First-principles data

Calculations on CrNbO4 in C2/m with r2SCAN+U yield a bulk modulus divided by modulus of rigidity of 2.46, a longitudinal wave velocity of 7.73 km s⁻¹, a transverse wave speed c$_T$ of 3.97 km s⁻¹, a mean sound velocity v$_m$ of 4.45 km s⁻¹, a T$_D$ of 570 K and a minimum phonon thermal conductivity of 1.6 W/(m·K).
With r2SCAN+U, we obtain for Ca$_3$LaV$_4$O$_{12}$ in Pm (remark: metallic, and in good metals electrons carry most of the heat) a bulk modulus divided by modulus of rigidity of 1.88, a longitudinal wave velocity of 8.16 km s⁻¹, a transverse wave speed c$_T$ of 4.55 km s⁻¹, a mean sound velocity v$_m$ of 5.06 km s⁻¹, a T$_D$ of 676 K and a minimum phonon thermal conductivity of 1.9 W/(m·K).
With r2SCAN, we obtain for La$_6$NiSn$_2$ in P$\bar{6}$2m (remark: metallic, and in good metals electrons carry most of the heat) a bulk modulus divided by modulus of rigidity of 2.31, a longitudinal wave velocity of 3.22 km s⁻¹, a transverse wave speed c$_T$ of 1.68 km s⁻¹, a mean sound velocity v$_m$ of 1.88 km s⁻¹, a T$_D$ of 178 K and a minimum phonon thermal conductivity of 0.37 W/(m·K).
Calculations on Mg$_2$GaVN$_4$ in Pmn2$_1$ with r2SCAN yield a bulk modulus divided by modulus of rigidity of 2.23, a longitudinal wave velocity of 7.93 km s⁻¹, a transverse wave speed c$_T$ of 4.20 km s⁻¹, a mean sound velocity v$_m$ of 4.70 km s⁻¹, a T$_D$ of 614 K and a minimum phonon thermal conductivity of 1.8 W/(m·K).
With r2SCAN, we obtain for ZrTi$_2$Al$_5$ in I4/mmm (remark: metallic, and in good metals electrons carry most of the heat) a bulk modulus divided by modulus of rigidity of 1.34, a longitudinal wave velocity of 7.56 km s⁻¹, a transverse wave speed c$_T$ of 4.62 km s⁻¹, a mean sound velocity v$_m$ of 5.10 km s⁻¹, a T$_D$ of 595 K and a minimum phonon thermal conductivity of 1.4 W/(m·K).
With r2SCAN, we obtain for Mg3WN3 in Cmcm a bulk modulus divided by modulus of rigidity of 1.53, a longitudinal wave velocity of 6.66 km s⁻¹, a transverse wave speed c$_T$ of 3.94 km s⁻¹, a mean sound velocity v$_m$ of 4.36 km s⁻¹, a T$_D$ of 575 K and a minimum phonon thermal conductivity of 1.6 W/(m·K).
With r2SCAN, we obtain for BaCa2RhIn in P4/mmm (remark: metallic, and in good metals electrons carry most of the heat) a bulk modulus divided by modulus of rigidity of 1.89, a longitudinal wave velocity of 3.79 km s⁻¹, a transverse wave speed c$_T$ of 2.11 km s⁻¹, a mean sound velocity v$_m$ of 2.35 km s⁻¹, a T$_D$ of 220 K and a minimum phonon thermal conductivity of 0.44 W/(m·K).
With r2SCAN, we obtain for Nb$_2$CuAl$_3$ in P6$_3$/mmc (remark: metallic, and in good metals electrons carry most of the heat) a bulk modulus divided by modulus of rigidity of 1.34, a longitudinal wave velocity of 7.32 km s⁻¹, a transverse wave speed c$_T$ of 4.48 km s⁻¹, a mean sound velocity v$_m$ of 4.95 km s⁻¹, a T$_D$ of 596 K and a minimum phonon thermal conductivity of 1.5 W/(m·K).
With r2SCAN, we obtain for CsNa$_4$Cu$_3$F$_{12}$ in Im$\bar{3}$ (remark: metallic, and in good metals electrons carry most of the heat) a bulk modulus divided by modulus of rigidity of 2.38, a longitudinal wave velocity of 4.23 km s⁻¹, a transverse wave speed c$_T$ of 2.20 km s⁻¹, a mean sound velocity v$_m$ of 2.46 km s⁻¹, a T$_D$ of 307 K and a minimum phonon thermal conductivity of 0.85 W/(m·K).
Calculations on Ba$_4$Pd in I4/mmm with r2SCAN+rVV10 (remark: metallic, and in good metals electrons carry most of the heat) yield a bulk modulus divided by modulus of rigidity of 1.49, a longitudinal wave velocity of 2.33 km s⁻¹, a transverse wave speed c$_T$ of 1.39 km s⁻¹, a mean sound velocity v$_m$ of 1.53 km s⁻¹, a T$_D$ of 122 K and a minimum phonon thermal conductivity of 0.20 W/(m·K).
With r2SCAN, we obtain for Mg$_4$Sb$_2$O$_9$ in P$\bar{1}$ a bulk modulus divided by modulus of rigidity of 1.79, a longitudinal wave velocity of 7.30 km s⁻¹, a transverse wave speed c$_T$ of 4.13 km s⁻¹, a mean sound velocity v$_m$ of 4.59 km s⁻¹, a T$_D$ of 617 K and a minimum phonon thermal conductivity of 1.8 W/(m·K).
Calculations on Ba2GaAsN in P21/m with r2SCAN+rVV10 (remark: metallic, and in good metals electrons carry most of the heat) yield a bulk modulus divided by modulus of rigidity of 2.02, a longitudinal wave velocity of 3.78 km s⁻¹, a transverse wave speed c$_T$ of 2.06 km s⁻¹, a mean sound velocity v$_m$ of 2.30 km s⁻¹, a T$_D$ of 231 K and a minimum phonon thermal conductivity of 0.50 W/(m·K).
With r2SCAN+rVV10, we obtain for Ba$_2$SrIn$_2$As$_4$ in C2/m a bulk modulus divided by modulus of rigidity of 1.83, a longitudinal wave velocity of 3.63 km s⁻¹, a transverse wave speed c$_T$ of 2.04 km s⁻¹, a mean sound velocity v$_m$ of 2.27 km s⁻¹, a T$_D$ of 218 K and a minimum phonon thermal conductivity of 0.45 W/(m·K).
With r2SCAN+rVV10, we obtain for wurtzite cadmium telluride in P6$_3$mc a bulk modulus divided by modulus of rigidity of 3.24, a longitudinal wave velocity of 3.22 km s⁻¹, a transverse wave speed c$_T$ of 1.51 km s⁻¹, a mean sound velocity v$_m$ of 1.70 km s⁻¹, a T$_D$ of 155 K and a minimum phonon thermal conductivity of 0.33 W/(m·K). When CdTe (F-43m) is measured, the Debye temperature is 158 K (from elastic constants, from measured elastic constants). When CdTe (zincblende, F-43m) is measured, the longitudinal speed of sound is 3.35 km/s and the transverse speed of sound is 1.7 km/s (300 K).
With r2SCAN, we obtain for Cr$_3$Fe$_3$SiAs$_2$ in P$\bar{6}$2m (remark: metallic, and in good metals electrons carry most of the heat) a bulk modulus divided by modulus of rigidity of 1.71, a longitudinal wave velocity of 5.54 km s⁻¹, a transverse wave speed c$_T$ of 3.18 km s⁻¹, a mean sound velocity v$_m$ of 3.53 km s⁻¹, a T$_D$ of 444 K and a minimum phonon thermal conductivity of 1.2 W/(m·K).
With r2SCAN+U, we obtain for SrCrF$_6$ in R$\bar{3}$ a bulk modulus divided by modulus of rigidity of 1.56, a longitudinal wave velocity of 2.63 km s⁻¹, a transverse wave speed c$_T$ of 1.55 km s⁻¹, a mean sound velocity v$_m$ of 1.72 km s⁻¹, a T$_D$ of 208 K and a minimum phonon thermal conductivity of 0.53 W/(m·K).